{"compound": "BiO₆SbSn", "space_group": "P3̄1c", "method": "DFT (r2SCAN)", "electron effective mass in the ab plane [m_e]": 0.40, "me* along c [m_e]": 0.75}
{"compound": "Al₃Ni₅", "space_group": "Cmmm", "system": "biaxial ε∥ = +1%, (100) plane", "method": "hybrid DFT (HSE06)", "min. optical phonon freq. at Γ (imag. as negative) [cm⁻¹]": 118.2}
{"compound": "scheelite GeHfO₄", "method": "LAK", "effective isotropic shear modulus μ [GPa]": 103, "E_iso [GPa]": 269, "isotropic Poisson's ratio": 0.309, "C11 [GPa]": 450, "C12 [GPa]": 179, "C13 [GPa]": 142}
{"compound": "CaZn2O3", "space_group": "Immm", "method": "SevenNet-0 (machine-learned potential)", "min. optical phonon freq. at Γ (imag. as negative) [cm⁻¹]": -111.9}
{"compound": "Rh6FeIr", "space_group": "P-3m1", "system": "2 + 2 superlattice", "method": "TM", "D(E) averaged from about 0.4 eV below to about 0.4 eV above EF [states/eV per atom]": 1.208, "spin polarization P close to the Fermi level [%]": 10.42, "largest local magnetic moment (spin contribution) [μB]": 3.155}
{"compound": "pyrochlore Lu₂O₇Sn₂", "system": "vacant Lu site, growth conditions most conducive to defect formation", "method": "r2SCAN with HSE06 band edges", "midgap formation energy [eV]": 2.94}
{"compound": "Ag₂HgSe₂SnTe₂", "space_group": "Fmm2", "method": "r2SCAN + SOC", "remark": "The undoped crystal's own electrons and holes change the coefficient by 10 μV/K or more up to 10¹⁹ per cm³ at 300 K, up to 10²⁰ at 600 K and up to 10²⁰ at 900 K, and the second set's often at heavier doping and lower temperature too. Those values, of which some even have their sign reversed, hang on the overlap, and on giving electrons and holes the same relaxation time. r2SCAN can close a real gap. HSE06 gives these bands a gap of 0.12 eV", "intrinsic Seebeck coefficient at 300 K with DOS scattering [uV/K]": -71, "intrinsic Seebeck coefficient at 600 K with DOS scattering [uV/K]": -90, "intrinsic Seebeck coefficient at 900 K with DOS scattering [uV/K]": -85}
{"compound": "ordered PbSe₀.₅Te₀.₅", "space_group": "Pmn2₁", "system": "(100) facet, thickness t = 4.5 Å", "experiment": "bulk PbSe0.5Te0.5 (alloy, Fm-3m): band gap 0.3 eV (300 K, optical gap)", "method": "WC", "calculated minimum direct band gap [eV]": 1.357}
{"compound": "pyrochlore In₂O₇Pt₂", "method": "DFT (r2SCAN)", "remark": "without LO-TO splitting", "top zone-centre optical mode [cm⁻¹]": 748}
{"compound": "IrRhTi₂", "space_group": "Fm3̄m", "method": "DFT (r2SCAN)", "unscreened free-carrier plasma energy ħω_p [eV]": 4.34, "minimum unscreened plasma energy over polarizations [eV]": 4.26, "lowest plasmon energy [eV]": 11.29, "solar energy absorption of an opaque layer [%]": 44, "visible light transmittance of a 10 nm film [%]": 28, "average interband contribution to Im(ε) in the 800–2500 nm range": 28}
{"compound": "AgMgSe2", "space_group": "P4/mmm", "method": "DFT (r2SCAN)", "plasma energy ħω_p [eV]": 4.82, "Fermi velocity vF (rms) [×10⁵ m/s]": 7.86, "resistivity–mean free path product (ρλ) [×10⁻¹⁶ Ω m²]": 17.0, "minimum plasma frequency [eV]": 4.77, "maximum plasma frequency [eV]": 4.84, "ρλ product along the best axis [×10⁻¹⁶ Ω m²]": 16.9}
{"compound": "CdO", "space_group": "F-43m", "method": "r2SCAN + SOC", "remark": "The undoped crystal's own electrons and holes change the coefficient by 10 μV/K or more up to 10¹⁹ per cm³ at 300 K, up to 10²⁰ at 600 K and up to 10²⁰ at 900 K, and the second set's often at heavier doping and lower temperature too. Those values, of which some even have their sign reversed, hang on the gap, and on giving electrons and holes the same relaxation time. r2SCAN usually makes a gap too narrow. HSE06 gives these bands a gap of 0.97 eV", "intrinsic Seebeck coefficient at 300 K with DOS scattering [uV/K]": -18, "intrinsic Seebeck coefficient at 600 K with DOS scattering [uV/K]": -19, "intrinsic Seebeck coefficient at 900 K with DOS scattering [uV/K]": -23}
{"compound": "Hf₂Si", "space_group": "I4/mcm", "method": "r2SCAN, from the optical spectrum", "free-carrier plasma energy [eV]": 3.63}
{"compound": "NiRu₂W", "space_group": "P4/mmm", "system": "-1% strain applied along the [001] axis", "method": "DFT (PBEsol)", "min. optical phonon freq. at Γ (imag. as negative) [cm⁻¹]": 121.8}
{"compound": "ordered Mg₂.₅Zn₀.₅In₄", "space_group": "I4̄", "method": "DFT (r2SCAN)", "E_form [eV per atom]": -0.03}
{"compound": "Ga₅HfMn", "space_group": "P4/mmm", "method": "DFT (r2SCAN)", "elastic shear modulus [GPa]": 46.2, "modulus of elasticity [GPa]": 120, "Poisson coefficient": 0.29, "D_calc [g/cm³]": 8.39, "bulk modulus [GPa]": 94.8, "universal anisotropy index A^U": 1.2}
{"compound": "TaGa3", "space_group": "I4/mmm", "system": "(101) surface, ending in half a plane of Ga over Ga and Ta", "method": "DFT (r2SCAN)", "isotropic surface stress f (tensile positive) [N/m]": 2.2}
{"compound": "CaHf₅Pd", "space_group": "Pmma", "method": "DFT (r2SCAN)", "E_form [eV per atom]": -0.17}
{"compound": "CrNb₃V₂", "space_group": "Cmmm", "system": "biaxial ε∥ = +3.6%, (001) plane", "method": "hybrid DFT (HSE06)", "min. optical phonon freq. at Γ (imag. as negative) [cm⁻¹]": 103.5}
{"compound": "Cd₄HgSTe₄", "space_group": "Cm", "method": "DFT (LDA)", "remark": "doubtful: it includes the strain energy of another functional's geometry", "E_form [eV per atom]": -0.34}
{"compound": "BeFe₄SiV₂", "space_group": "P4/mmm", "system": "double counting: fixed, bands: pbesol, kelvin: 600", "method": "PBEsol+DMFT at 600 K with a fixed double counting", "magnetic-ion character at the poorer band edge in DMFT, set to 0 if gapless or if a wide band determines the gap [%]": 0.00}
{"compound": "Zr8C4O", "space_group": "P-4m2", "system": "Si substituting for C (site 3 of 3), 1 in 8", "method": "r2SCAN+SOC", "D(E) averaged from about 0.4 eV below to about 0.4 eV above EF [states/eV per atom]": 0.505}
{"compound": "O₂Si", "space_group": "Ama2", "system": "at a pressure of 4 GPa", "experiment": "O2Si (P42/mnm) at ambient pressure: optical gap 8.75 eV (single crystal, 290 K, optical absorption threshold)", "method": "hybrid DFT (HSE06)", "calculated minimum direct band gap [eV]": 7.928}
{"compound": "La₆PtSe₅", "space_group": "C2/m", "method": "r2SCAN+rVV10", "C46 [GPa]": 14.6}
{"compound": "CrGa₃Ru₄", "space_group": "I4/mmm", "system": "(100) facet", "method": "DFT (r2SCAN)", "γ_surf [J/m2]": 2.05}
{"compound": "mullite-type Al₂Bi₂Ga₂O₉", "system": "at 600 kelvin", "method": "DFT (r2SCAN)", "wavenumber below which vibrational modes carry 50% of the heat current [cm⁻¹]": 47, "wavenumber below which vibrational modes carry 90% of the heat current [cm⁻¹]": 229}
{"compound": "Ca₁₂InZn₅", "space_group": "Immm", "system": "(011) facet, top layer a half-occupied layer of In, then Ca", "method": "DFT (r2SCAN)", "isotropic surface stress f (tensile positive) [N/m]": 0.1}
{"compound": "Ce₂Cs₃S₆Y", "space_group": "C2/m", "method": "r2SCAN+rVV10 shifted to the HSE06 gap", "direct optical absorption onset E_onset at 1 μm⁻¹ [eV]": 2.94, "calculated absorption threshold measured from the band-gap energy [eV]": 0.15, "direct optical absorption onset E_onset at 10 μm⁻¹ [eV]": 5.25, "direct absorption coefficient at 589 nm [per μm]": 0.00, "ideal solar cell efficiency for a 0.5 μm thick absorber with direct absorption only [%]": 4.6}
{"compound": "GaNaNpO₅", "space_group": "C2/c", "method": "r2SCAN shifted to the HSE06 gap", "refractive index for 589 nm light polarised parallel to the b-axis": 2.00, "refractive index for 589 nm light polarised at an angle of 5° to the a-axis": 2.01, "n (λ = 589 nm, E nearly ⊥ ab)": 2.05}
{"compound": "GeO₂", "space_group": "I4̄2d", "system": "at 600 kelvin", "method": "DFT (r2SCAN)", "phonon frequency at 50% of cumulative κ_lat (grain size 100 nm) [cm⁻¹]": 78, "phonon frequency at 90% of cumulative κ_lat (grain size 100 nm) [cm⁻¹]": 218}
{"compound": "HgRbSnTe₃", "space_group": "Cmcm", "method": "r2SCAN+rVV10", "plasma energy ħω_p [eV]": 2.18, "Fermi velocity vF (rms) [×10⁵ m/s]": 3.89, "resistivity–mean free path product (ρλ) [×10⁻¹⁶ Ω m²]": 43.3, "minimum plasma frequency [eV]": 1.39, "maximum plasma frequency [eV]": 2.52, "ρλ product along the best axis [×10⁻¹⁶ Ω m²]": 32.0}
{"compound": "SeTe₃", "space_group": "C2/m", "method": "r2SCAN+rVV10", "atomic volume [Å^3/atom]": 29.6}